r²SCAN run on Ag6InSb [P4/mmm] finished: second-order elastic constant C11 = 116 GPa, second-order elastic constant C12 = 79.4 GPa, second-order elastic constant C13 = 76.6 GPa, second-order elastic constant C33 = 114 GPa, second-order elastic constant C44 = 28.6 GPa, second-order elastic constant C66 = 35.0 GPa
r2SCAN with HSE06 band edges run on AlScLa2O6 [#14], magnesium incorporated on the aluminum sublattice (Mg_Al) finished: emission FWHM at 300 K for electron capture in charge state 0 = 0.56 eV
r²SCAN run on Ag3Mg9Y [#12] finished: dNN(Ag–Ag) = 2.81 angstrom, shortest Mg–Ag distance = 2.81 angstrom, shortest Y–Mg distance = 3.42 angstrom
r2SCAN + spin-orbit coupling run on defect chalcopyrite Al2HgSe4, n-type carriers finished: maximum S²σ/τ at 300 K = 3.0 ×10¹⁰ W/(m K² s), maximum S²σ/τ at 600 K = 11 ×10¹⁰ W/(m K² s), maximum S²σ/τ at 900 K = 21 ×10¹⁰ W/(m K² s)
PBEsol + spin-orbit coupling run on SnP3 [R-3m] finished: superconducting gap Δ = 0.095 meV, London penetration depth λL = 68 nm, coherence length ξ = 910 nm, electronic heat capacity coefficient renormalised by electron-phonon coupling = 3.6 mJ/(K² mol of formula units), density of states at the Fermi level for both spins = 0.26 per eV per atom, intraband plasma frequency Ωp = 3.5 eV
r²SCAN run on Mn3Ti2Si(10-11) slab [#194] finished: specific surface energy = 2.36 J/m^2
r2SCAN+rVV10 run on BeBr2·H2O [Cmc21] finished: energy separation between the two highest valence bands = 0.37 eV
BEEF-vdW run on TaAs2 [#12], neutral interstitial oxygen (O_i), 36-atom cell, As-rich (remark: doubtful: it includes the strain energy of another functional's geometry) finished: energy of formation = -0.63 eV
r²SCAN run on Pd5ScY4 [#123] finished: ħω_p (intraband, unscreened) = 5.85 eV, smallest eigenvalue of the unscreened plasma frequency tensor = 5.30 eV, lowest volume plasmon energy Ep = 11.10 eV, plasmonic figure of merit −ε′/ε″ at 633 nm = 0.88, total solar absorptance of an opaque surface = 39 %, luminous transmittance of a 10 nm thick film = 51 %
r2SCAN + spin-orbit coupling run on C5H5N2NaO4 [#2], n-type carriers (remark: The electrons are so heavy that they may hop rather than move in bands, which the calculation assumes) finished: thermopower at 300 K for a doping level of 1e+18 cm⁻³ = -733 μV K⁻¹, thermopower at 300 K for a doping level of 1e+19 cm⁻³ = -535 μV K⁻¹, thermopower at 300 K for a doping level of 1e+20 cm⁻³ = -337 μV K⁻¹, thermopower at 300 K for a doping level of 1e+21 cm⁻³ = -141 μV K⁻¹
r2SCAN+rVV10 run on Ccce AuSn4(010) on Fm-3m PbTe(100) (remark: this method failed a lab check: work of separation) finished: ideal work of separation (W_sep) = 0.545 J/m^2
r²SCAN run on WSrBa2O6 [#12] finished: highest polar LO phonon frequency = 700 cm-1
HSE06@PBE run on SiO2 [#141] finished: calculated min. direct gap = 8.937 eV; vs observed: SiO2 (P42/mnm): optical gap 8.75 eV (single crystal, 290 K, optical absorption threshold)
r²SCAN run on V3Ru5 [Pbam], (100) surface, 10.4 Å film finished: specific surface energy = 3.19 J/m^2
HSE06 run on TiAlSbO6 [#102] finished: calculated bandgap = 3.36 eV
HSE06 + spin-orbit coupling run on Zn2Si2As3P [#5], n-type carriers finished: maximum power factor divided by relaxation time at 600 K with a Seebeck coefficient magnitude of at least 100 μV/K = 29 ×10¹⁰ W/(m K² s)
r²SCAN run on IrSb2(001) slab [#14], top layer Sb, then Sb and Ir finished: direction-averaged surface stress (tensile positive) = -0.5 N/m
r2SCAN+rVV10 run on CaLa5S6 [C2/m] finished: optical absorption per unit volume of a small spherical particle in water between 400 and 700 nm = 38 μm²/μm³, optical absorption per unit volume of a small spherical particle in water between 700 and 1350 nm = 18 μm²/μm³
r²SCAN run on RuBa2O2Se2 [#12] finished: principal EFG component Vzz at the Ba site = 4.23 ×10²¹ V/m², η of the EFG at Ba = 0.80, magnitude of the Ba quadrupole coupling constant = 24.1 MHz, position of the highest-frequency peak in the barium NQR spectrum = 13.3 MHz, principal EFG component Vzz at the Ru site = -6.20 ×10²¹ V/m², η of the EFG at Ru = 0.19
r2SCAN+rVV10 with HSE06 band edges run on MgGeN2 (100) [Pna21]/Ca2GeO4 (100) [Pnma] heterointerface finished: valence band lineup (MgGeN2 measured from Ca2GeO4) = 1.78 eV, conduction band lineup (MgGeN2 measured from Ca2GeO4) = 0.50 eV
r²SCAN run on MgCdHg6Se8 [Amm2], neutral Cd-on-Hg antisite (site 3 of 3), 32-atom cell finished: calculated gap between the highest occupied and lowest unoccupied levels = 0.000 eV
r2SCAN + spin-orbit coupling run on PdZn2O4 [#74] (remark: The undoped crystal's own electrons and holes change the coefficient by 10 μV/K or more up to 10¹⁸ per cm³ at 300 K, up to 10²⁰ at 600 K and up to 10²⁰ at 900 K, and the second set's often at heavier doping and lower temperature too. Those values, of which some even have their sign reversed, hang on the gap, and on giving electrons and holes the same relaxation time. r2SCAN usually makes a gap too narrow. HSE06 gives these bands a gap of 1.53 eV) finished: c-axis electrical conductivity per relaxation time σ/τ of the undoped material at 300 K = 0.014 ×10¹⁸ per Ω m s, c-axis electrical conductivity per relaxation time σ/τ of the undoped material at 600 K = 0.43 ×10¹⁸ per Ω m s, c-axis electrical conductivity per relaxation time σ/τ of the undoped material at 900 K = 1.7 ×10¹⁸ per Ω m s
r²SCAN run on wolframite-type TaScO4 finished: electronic contribution to the dielectric constant = 4.67, frequency of the lowest-lying optic mode at the zone centre = 115 cm-1, maximum zone-center phonon frequency with LO-TO splitting = 832 cm-1
PET-OMAD-S (machine-learned potential) run on NbYBa2O6 [#225], +2.4% biaxial strain in the (001) plane (remark: without LO-TO splitting) finished: maximum zone-center phonon frequency (no LO-TO splitting) = 764 cm-1; vs observed: unstrained NbYBa2O6 (Fm-3m): highest zone-centre phonon 806 cm⁻¹ (powder, Raman)
r2SCAN with HSE06 band edges run on Ga3ZnON3 [#1], magnesium incorporated on the gallium sublattice (Mg_Ga), site 1a at 0.15 0.32 0.76, in equilibrium with the phases into which the crystal would decompose (remark: further charges may be stable) finished: formation energy with the Fermi level at midgap = 2.39 eV
r2SCAN shifted to the HSE06 gap + spin-orbit coupling run on CaYbCN2I2 [#8] finished: refractive index n for 589 nm light polarised at 18° to the c axis = 1.95, n (E ∥ b, λ = 589 nm) = 2.01, refractive index at 589 nm in a direction 12° from the a axis = 2.22
r2SCAN with HSE06 band edges run on huntite-type NdGa3B4O12, gallium on the neodymium site (Ga_Nd), in the growth that favours it most (remark: further charges may be stable) finished: formation energy with the Fermi level at midgap = 1.38 eV
AM05 run on LiBH4 [#62] finished: E_f = -0.29 eV atom⁻¹; vs observed: formation enthalpy -190.8 kJ/mol, or -0.3296 eV/atom (298 K)
r2SCAN+rVV10 run on Ag2F (10-10) [P-3m1]/NdN (100) [Fm-3m] interface (remark: this method failed a lab check: work of separation) finished: ideal work of separation (W_sep) = 1.74 J/m^2
r²SCAN run on ScInSnBr6 [P312] finished: r²SCAN energy gap without spin-orbit interaction = 2.27 eV
r2SCAN+rVV10 run on LiTaSe2 [R3m] finished: crystallographic density Dx = 8.07 g/cm3, ΔE vs. competing phases = 17 meV per atom, cohesive energy per atom = 4.98 eV atom⁻¹
r2SCAN+rVV10 run on Ag6Cs4S5 [#157] finished: energy separation between the two highest valence bands = 0.00 eV